DFT results

| compound | space group | system | theory | remark | result | experiment |
|---|---|---|---|---|---|---|
| Ni3PdO6 | R3 | - | r2SCAN+U | - | arithmetic mean of the phonon frequencies 394 cm-1; Debye temperature from the first moment of the phonon density of states 756 K; maximum phonon gap width Δω_max 43 cm-1; zero-point energy correction 73.3 meV/atom; cV(298 K) 0.483 J g⁻¹ K⁻¹ | - |
| BaOsH9 | P63/mmc | - | DFT-HSE06 | - | calculated band-gap energy (incl. SOC) 0.00 eV | - |
| trippkeite (CuAs2O4) | - | - | r2SCAN + spin-orbit coupling | - | net spin magnetization 0.11 T | saturation moment per atom 0.15 μB (tetragonal trippkeite (schafarzikite type), 1.85 K, SQUID magnetization) |
| CoRuRh2Ir4 | P2/m | - | DFT-r2SCAN | - | magnetic moment per atom 0.00 Bohr magnetons per atom | - |
| BaLa3Au4 | Pm | - | DFT-r2SCAN | - | bulk modulus B0 60 GPa | - |
| film of MoP2(010) on NiF2(110) | - | - | r2SCAN+rVV10 | this method failed a lab check: work of separation | work of separation W_sep 0.365 J/m2 | - |
| SrCuGa3 | I4mm | - | DFT-r2SCAN | - | strontium electric field gradient (Vzz) 3.24 ×10²¹ V/m²; asymmetry parameter of the electric field gradient at Sr 0.00; absolute value of eQV_zz/h at the strontium nucleus 23.9 MHz; position of the highest-frequency peak in the strontium NQR spectrum 3.98 MHz; copper electric field gradient (Vzz) -1.18 ×10²¹ V/m²; asymmetry parameter of the electric field gradient at Cu 0.00 | - |
| ScNi2Al5 | I4/mmm | - | DFT-r2SCAN | - | average interband ε₂ between 800 and 2500 nm 28 | - |
| HfS3 | P21/m | substitutional arsenic on the sulfur site, 2e (0.03, 0.25, 0.83) | r2SCAN+rVV10 with HSE06 band edges | - | zero-phonon line (ZPL) for hole capture at q = -1 1.32 eV; lattice relaxation energy for hole capture by the -1 charge state 0.30 eV; average phonon energy ⟨ħω⟩ for hole trapping at a defect of charge -1 27 meV; lower limit of the Huang-Rhys parameter for hole capture at q = -1 11.3; classical activation energy for non-radiative capture of a hole by the defect with charge -1 0.87 eV; emission maximum assuming radiative hole capture by a center of charge -1 1.02 eV | - |
| TiV3O8 | P1 | - | r2SCAN+U | - | mean atomic volume 11.6 Å^3/atom | - |
| CuAlTeS | Cc | antisite copper on the aluminum sublattice, in the growth limit that most favours this defect | r2SCAN with HSE06 band edges | further charges may be stable | E_f(q = -2, EF = E_VBM) 2.86 eV; E_f(q = -3, EF = E_VBM) 5.89 eV | - |
| orthorhombic BaNi2P4 | - | - | HSE06 + spin-orbit coupling | - | ratio of c-axis electrical conductivity to relaxation time at 300 K without doping 180 ×10¹⁸ per Ω m s; ratio of c-axis electrical conductivity to relaxation time at 600 K without doping 190 ×10¹⁸ per Ω m s; ratio of c-axis electrical conductivity to relaxation time at 900 K without doping 190 ×10¹⁸ per Ω m s | - |
| film of Rh(110) on CoSb3(110) | - | - | r2SCAN+rVV10 | - | shortest interatomic distance across the interface 2.47 Å; potential step due to the interface dipole 0.30 eV | - |
| MnPtSe3S | Pm | - | PBEsol+DMFT | - | max. long-lived d moment (PM state) 3.387 Bohr magnetons; largest instantaneous d-shell magnetic moment 3.597 Bohr magnetons | - |
| PrErH2Cl4 | P-6m2 | hydrogen self-interstitial, atomic chemical potentials pinned by the products of host decomposition | r2SCAN+rVV10 with HSE06 band edges | - | E_f(q = +1, EF = E_VBM) -0.88 eV; E_f(q = 0, EF = E_VBM) 3.01 eV; E_f(q = -1, EF = E_VBM) 6.09 eV | - |
| Ca3Au2In9 | Immm | - | DFT-r2SCAN | - | width of the energy range where the principal components of Re ε differ in sign 0.00 eV; average interband ε₂ between 800 and 2500 nm 50 | - |
| Pb3Mg3(TeO6)(PO4)2 | P321 | - | DFT-HSE06 | - | calculated Eg 4.75 eV | band gap 4.96 eV (trigonal) |
| MgZn3S4 | I-42m | - | DFT-r2SCAN | signs depend on the cell's orientation | piezoelectric charge constant (d14) -4.3 pC/N; piezoelectric charge constant (d36) -4.2 pC/N | - |
| Sr2TiO4(001) covered by NiAl(110) | - | - | r2SCAN+rVV10 | this method failed a lab check: a work of adhesion's change between two substrates | work of separation W_sep 1.16 J/m2; adhesion work (no more than twice the surface energy of the metal) 1.16 J/m2; contact angle 115 deg | - |
| SnVO2 | R-3m | - | DFT-r2SCAN | the magnetic order is undecided | maximum on-site magnetic moment 1.50 Bohr magnetons; magnetisation μ0M 0.00 T; abs((N_↑ − N_↓)/(N_↑ + N_↓)) at EF 0.00 %; energy advantage of parallel spin alignment over the best alternative arrangement -2 meV per magnetic atom | - |
| SrAgSi | I-4m2 | - | DFT-PBEsol | - | mean atomic volume 24.3 Å^3/atom | - |
| Ti5Sn3 on AlAs(001) | - | - | DFT-r2SCAN | - | energy per unit interface area 0.39 J/m2 | - |
| Hf4C3S | Cmmm | - | DFT-r2SCAN | - | mean atomic volume 13.6 Å^3/atom | - |
| WO3 | Pnma | - | DFT-r2SCAN | - | mh* (∥ a) 2.7 mₑ; hole effective mass along [001] 3.0 mₑ; hole effective mass along [010] 6.8 mₑ | - |